1. Ti4NiAu (P4/mmm, tetragonal): r²SCAN lowest zone-center optical phonon frequency (negative if imaginary) 84.31 cm-1
2. Zr2GaN (P63/mmc, hexagonal): r²SCAN DOS at the Fermi level 0.31 per eV per atom
3. YbCo(OH)2Cl2 (Pm, monoclinic): r²SCAN+U+rVV10 absolute value of the spin moment μS at the Yb site (SOC included) 0.20 Bohr magnetons, net spin magnetic moment including spin–orbit interaction 2.68 μB per formula unit
4. KPSe2S (Immm, orthorhombic): r²SCAN+rVV10 shifted to the HSE06 gap refractive index at 589 nm for light polarized along a 2.73, real part of the refractive index for E ∥ b at 589 nm 2.18, refractive index nc at 589 nm 2.47
5. DyNiGe (Pnma, orthorhombic): r²SCAN a-axis resistivity at 300 K 57 μΩ cm, electrical resistivity along the b axis at 300 K 31 μΩ cm, ρc(300 K) 50 μΩ cm
6. Fe6IrGa (R-3m, rhombohedral), Cd-for-Ga substitution (Cd_{Ga}), 1 of 4 replaced: PBEsol+DMFT largest paramagnetic-state d-shell local moment at long times 2.126 Bohr magnetons, highest instantaneous on-site magnetic moment of the d electrons 2.509 Bohr magnetons
7. KSn2MoF8 (P-1, triclinic): r²SCAN+U energy above the hull (EAH) 30 meV per atom, mass per unit volume 4.40 g/cc, ΔHf (incl. SOC) -2.644 eV atom⁻¹
8. Zr2Co2Si (C2/c, monoclinic): r²SCAN stiffness matrix element C44 42.7 GPa, stiffness matrix element C55 46.7 GPa, stiffness matrix element C66 76.9 GPa, stiffness matrix element C15 -18.6 GPa, stiffness matrix element C25 9.7 GPa, stiffness matrix element C35 -0.6 GPa
9. Y5CS5 (C2/m, monoclinic): r²SCAN modulus of elasticity in shear 56.3 GPa, Young's modulus of elasticity 138 GPa, transverse contraction ratio 0.23, mass per unit volume 4.21 g/cc, bulk modulus (K) 85.2 GPa, AU 0.50
10. Rb3ScBi2 (Ibam, orthorhombic): r²SCAN+rVV10 mh* along c 0.40 mₑ, hole effective mass along the a axis 0.95 mₑ, hole effective mass along the b axis 36 mₑ
11. ScZn2Ge (P4/mmm, tetragonal): r²SCAN volume 16.3 Å³/atom
12. Ba2CoF6 (I4/mmm, tetragonal), (102) face, half a plane of F termination above Ba, from the bulk band edges: HSE surface EA 1.65 eV
13. Dy2Pd2In (P4/mbm, tetragonal): r²SCAN distance between nearest palladium atoms 2.78 Å, shortest Dy–Pd distance 2.83 Å, shortest Pd–In distance 3.03 Å
14. PtNi4In (P-6m2, hexagonal): GGA-PBEsol net spin moment 0.13 μB per atom
15. ordered MgSe0.5S0.5 (P-4m2, tetragonal): r²SCAN highest thickness-shear piezoelectric coupling K² 4.0 %, max. e31,f (clamped film) 0.27 C/m², (e31,f²/ε)_max 1.2 GPa
16. KCuThSeS2 (Cmcm, orthorhombic): HSE computed direct band gap 2.78 eV, computed Eg (with SOC) 2.74 eV, computed Eg^dir (with SOC) 2.77 eV
17. Pd2Ag3Au2 (C2/m, monoclinic): r²SCAN (remark: metallic, and in good metals electrons carry most of the heat) B/G ratio 3.66, longitudinal wave speed cL 3.77 km s⁻¹, shear wave velocity 1.69 km s⁻¹, average sound speed v_avg 1.90 km s⁻¹, θD 222 K, theoretical minimum κL 0.61 W/mK
18. Sr4As3 (I-43d, cubic): r²SCAN+rVV10 average Sr Bader charge 1.38 e, average As Bader charge -1.84 e
19. CsMg4SbBi2 (P4/mmm): CAM-B3LYP volume 33.5 Å³/atom
20. Rb2PdC2 (P-3m1, trigonal): HSE computed E_gap 2.45 eV [experimental value: optical gap 2.77 eV (at the absorption edge's inflection point, at an unstated temperature, by diffuse reflectance, on a powder)]
21. rubidium strontium phosphate (RbSrPO4) (P21/m, monoclinic): r²SCAN volume 17.2 Å³/atom
22. Cu2MgGeTe4 (I-42m): phonons at Γ and the response to a field (r²SCAN) static dielectric constant used in AMSET 14.2, ħω_po 28 meV
23. BaAg4Se3 (Cmcm, orthorhombic), temperature: 600, carriers: holes, doping: 19: r²SCAN hole mobility μh at 600 K along the second-highest-mobility axis (AMSET) 4 cm²/Vs, relative contribution of polar optical phonons to hole scattering in the pure crystal at 600 K 99 %, inverse hole lifetime due to polar phonons in the impurity-free crystal at 600 K 292.3 per ps, hole drift mobility μ computed using AMSET at a carrier density of 10¹⁹ cm⁻³ and 600 K 13 cm²/Vs, p-type conductivity at p = 10¹⁹ cm⁻³ and 600 K (AMSET) 21 S/cm, p-type PF_max (AMSET, best axis, 600 K) 7.9 μW/(cm K²)
24. MnFe2ZnC (P4/mmm, tetragonal): r²SCAN occupation n_2p per C atom 3.6, occupied C 2p band centre relative to EF -5.19 eV
25. LiSrPd (P4/nmm, tetragonal): r²SCAN electric field gradient Vzz at Li 0.03 ×10²¹ V/m², electric field gradient Vzz at Sr 1.06 ×10²¹ V/m², electric field gradient asymmetry η at the strontium nucleus 0.00, Sr quadrupolar coupling constant CQ (absolute value) 7.82 MHz, highest nuclear quadrupole resonance frequency of strontium 1.30 MHz, electric field gradient Vzz at Pd -5.63 ×10²¹ V/m²
26. K2Na3TlI6 (C2/m, monoclinic): r²SCAN+rVV10 volume 37.5 Å³/atom
27. Pb3O2Br2 (C2/m): DD-PBE0 computed smallest valence-to-conduction band gap at the same k-point 2.289 eV
28. Mg3Pd4Bi (R-3m, rhombohedral): r²SCAN volume-normalised absorption cross-section of a small spherical particle in water over 400–700 nm 23 μm²/μm³, volume-normalised absorption cross-section of a small spherical particle in water over 700–1350 nm 4.6 μm²/μm³
29. LuGaB2O6 (R-3, rhombohedral): PET-OMAD-S (machine-learned potential) lowest zone-center optical phonon frequency (negative if imaginary) 127.5 cm-1, mean κ_lat (T = 300 K) 6.777 W/mK, in-plane (⊥ c) lattice thermal conductivity at 300 K 6.747 W/mK, lattice contribution to the c-axis thermal conductivity at 300 K 6.836 W/mK, isotopically pure lattice thermal conductivity κ_pure at 300 K, averaged over x, y and z 6.842 W/mK
30. C20H18I4N4O2 (P-1, triclinic): r²SCAN+rVV10 band gap pressure coefficient -75.2 meV/GPa, computed band-gap deformation potential dE_g/d ln V 0.77 eV, computed V(∂Eg^dir/∂V) 0.72 eV, bulk modulus (K) 10.3 GPa
31. silver ditungstate (Ag2W2O7) (P-1, triclinic), p-type transport: r²SCAN with spin–orbit coupling thermoelectric power (TEP) at 900 K with doping of 1e+18 per cubic centimetre 768 μV/K, thermoelectric power (TEP) at 900 K with doping of 1e+19 per cubic centimetre 571 μV/K, thermoelectric power (TEP) at 900 K with doping of 1e+20 per cubic centimetre 372 μV/K, thermoelectric power (TEP) at 900 K with doping of 1e+21 per cubic centimetre 174 μV/K
32. ordered IrGa0.5Al0.5 (P4/mmm, tetragonal): GGA-PBEsol bulk modulus K 248 GPa